hexagonal GaTe (P63/mmc) by r2SCAN+D3(BJ) -> volume per atom 30 Å³/atom [lab value: GaTe (C2/m): volume 29.94 Å³/atom (diffraction)]
Mg₂Y₃Sc (P4/mmm), +1.5% uniaxial strain parallel to [100] by r²SCAN -> near-Fermi-level density of states (DOS, window half-width ≈ 0.2 eV) 1.419 states/eV per atom, E_strained − E_unstrained 0.830 meV/atom, uniaxial stress σ (positive in tension) 0.482 GPa
Rb6Au2Se (R-3m), (01-18) surface by r2SCAN+rVV10 -> γ_surf 0.2 J/m^2
I4/mmm TiH2(101) on Immm Sr2PdO3(001) by r2SCAN+rVV10 (remark: this method failed a lab check: work of separation) -> work per unit area to separate the interface into two free surfaces 1.12 J/m^2
TiNi₅Al₄ (P4/mmm) by r²SCAN -> stiffness coefficient c11 203 GPa, stiffness coefficient c12 157 GPa, stiffness coefficient c13 159 GPa, stiffness coefficient c33 217 GPa, stiffness coefficient c44 118 GPa, stiffness coefficient c66 119 GPa
BaGa₂Po₄ (I422) by r2SCAN+rVV10 -> barium electric field gradient (Vzz) 2.38 ×10²¹ V/m², barium electric field gradient (EFG) asymmetry parameter 0.00, unsigned quadrupole coupling constant (QCC) of Ba 13.6 MHz, highest NQR transition frequency for Ba 6.80 MHz, gallium electric field gradient (Vzz) -0.58 ×10²¹ V/m², gallium electric field gradient (EFG) asymmetry parameter 0.97
YSc₃Hf₂N₆ (C2/m) by r²SCAN -> reflectance at 450 nm 15 %, reflectance at 550 nm 1 %, reflectance at 633 nm 62 %, reflectance at 650 nm 70 %
Ag2TeS3 (Cc), (010) surface, ending in S over Ag and S by r²SCAN -> directionally averaged tensile surface stress 0.4 N/m
Y2AuZn16 (R3m) by r²SCAN -> density of states at the Fermi energy including spin-orbit interaction 0.26 per eV per atom
Ti₃O₅ (C2/m) by r²SCAN -> E_form -3.2 eV atom⁻¹ [lab value: formation enthalpy -2459 kJ/mol (298 K, Kubaschewski thermochemical tables)]
EuAg₂SiS₄ (I222) by r2SCAN+U -> mean atomic spin moment of europium including its induced spin density 6.99 μB
LaTiₓY₁₋ₓO₃ (x = 0.625) (Pnma), substitutionally disordered alloy by r2SCAN+U -> alloy mixing energy E_mix 27.7 meV/atom, mixing enthalpy interaction parameter 0.591 eV per shared site, volumetric mass density 6.09 g/cm3
PuP2IO8 (C2/m) by r2SCAN shifted to the HSE06 gap -> static refractive index n(0) 1.87, optical dielectric constant 3.49, RI at 589 nm 1.88, optical birefringence (λ → ∞) 0.477, optical birefringence at 589 nm 0.898, direct absorption onset at α = 1 μm⁻¹ 1.59 eV
La₂Ti₂SiO₉ (C2/m), N_O, Wyckoff 4i, x = 0.47, y = 0, z = 0.81, growth conditions giving the defect its lowest formation energy by r2SCAN with HSE06 band edges -> formation energy (EF = Eg/2) 1.98 eV
Cs₃La₃PuO₈ (R-3m) by r2SCAN+U -> per-atom electron population of the occupied Cs(5p) states 5.9, cesium 5p band centre (filled states only, valence band top at zero) -8.76 eV, per-atom electron population of the occupied La(5d) states 1.2, lanthanum 5d band centre (filled states only, valence band top at zero) -2.58 eV, per-atom electron population of the occupied La(4f) states 0.2, lanthanum 4f band centre (filled states only, valence band top at zero) -1.71 eV
amorphous Si65Zn35 oxide by r2SCAN+rVV10 (remark: a learned potential made the glass) -> harmonic heat capacity at 500 K 0.798 J/(g K), harmonic heat capacity at 600 K 0.842 J/(g K)
Ti3Nb2In (P4/mmm) by r²SCAN -> unsigned quadrupole coupling constant (QCC) of In 165 MHz, highest NQR transition frequency for In 27.5 MHz
dolomite CaMg(CO3)2 (R-3) by r²SCAN -> lattice thermal conductivity κa at room temperature from r2SCAN BTE calculations 7.64 W/mK, r2SCAN lattice thermal conductivity κL in the b direction at room temperature from the phonon Boltzmann equation 7.64 W/mK, phonon thermal conductivity along the c axis at room temperature from r2SCAN Boltzmann transport calculations 6.26 W/mK, phonon mean free path at 50% cumulative lattice thermal conductivity at room temperature (BTE, r2SCAN) 18.0 nm, average lattice thermal conductivity κL at room temperature without isotope scattering (Boltzmann transport equation, r2SCAN) 7.22 W/mK, r2SCAN BTE 4ph share of heat-carrying phonon scattering at room temperature 14.5 % [lab value: thermal conductivity 4.7 W/(m K) (dolomite, single crystal, in the basal plane, 298 K), thermal conductivity 4.3 W/(m K) (dolomite, single crystal, along c, 298 K)]
Fe₂OF₃ (Amm2) by r2SCAN+U and HSE06 -> maximum longitudinal piezoelectric stress coefficient 0.74 C/m², piezoelectric coefficient d33 maximized over crystal orientation 10.1 pC/N, largest shear piezoelectric strain coefficient 23.0 pC/N, absolute hydrostatic piezoelectric constant dh 0.1 pC/N, piezoelectric voltage constant g33 maximized over crystal orientation 78.0 mV m/N, maximum thickness-mode electromechanical coupling coefficient k_t² 2.2 %
BaCe₃S₆ (P2₁/m) by r2SCAN+rVV10 -> total magnetic moment per atom 0.2 Bohr magnetons per atom
Co10Ge3O16 (R-3m), at 300 K by r2SCAN+U -> median mean free path (MFP) of heat-conducting phonons 64 nm, median speed of heat-carrying phonons 3.5 km/s, median τph (heat carriers) 16 ps
ordered Mg₀.₇₅Cd₀.₂₅S₀.₂₅Se₀.₂₅Te₀.₅ (Cm), 2 GPa by r²SCAN -> wavenumber of the lowest-lying optical phonon at the Brillouin zone centre (negative if imaginary) 53.87 1/cm, mean electronic dielectric constant ε∞ 5.053, n∞ (orientational average) 2.248
SrYGa₄ (I-4m2) by LDA -> E_form -0.6 eV atom⁻¹
CrNiF₆ (R-3) by LDA+U -> total magnetic moment per atom 0.0 Bohr magnetons per atom
Ba₂ZnGeO (P2₁/m) by r2SCAN+rVV10 -> stiffness coefficient c46 -0.4 GPa
La₃In₂Ga₃O₁₂ (Ia-3d) by r2SCAN shifted to the HSE06 gap -> direct absorption onset at α = 10 μm⁻¹ 6.03 eV, direct contribution to the absorption coefficient at 589 nm 0.00 per μm, ideal PCE at 0.5 μm absorber thickness (direct transitions only) 0.0 %
Ca2Sn3O8 (P63mc) by r²SCAN -> frequency of the strongest Raman-active phonon 632 1/cm, percentage share of the strongest Raman line in the spectrum's area 34, Raman scattering efficiency of the most intense mode 65 ×10⁻⁹ per cm per sr, combined scattering efficiency of all Raman-active modes 190 ×10⁻⁹ per cm per sr, mean optical dielectric constant 3.45
La₂Ni₃As₄ (P-4m2) by r²SCAN -> volume per atom 19 Å³/atom
BaRh₆Sb₄ (P-6m2) by r²SCAN -> average imaginary part of the interband relative permittivity (800–2500 nm) 26
Cr8ZnAl3 (P4/mmm) by r²SCAN -> total magnetic moment per atom 0.0 Bohr magnetons per atom
C₃S₂ (Cmce), 2 GPa by optPBE-vdW -> wavenumber of the lowest-lying optical phonon at the Brillouin zone centre (negative if imaginary) 37.61 1/cm
Sr6Sc2Al4O15 (C2), at 300 K by r²SCAN -> ω at 50% κph accumulation 48 1/cm, ω at 90% κph accumulation 313 1/cm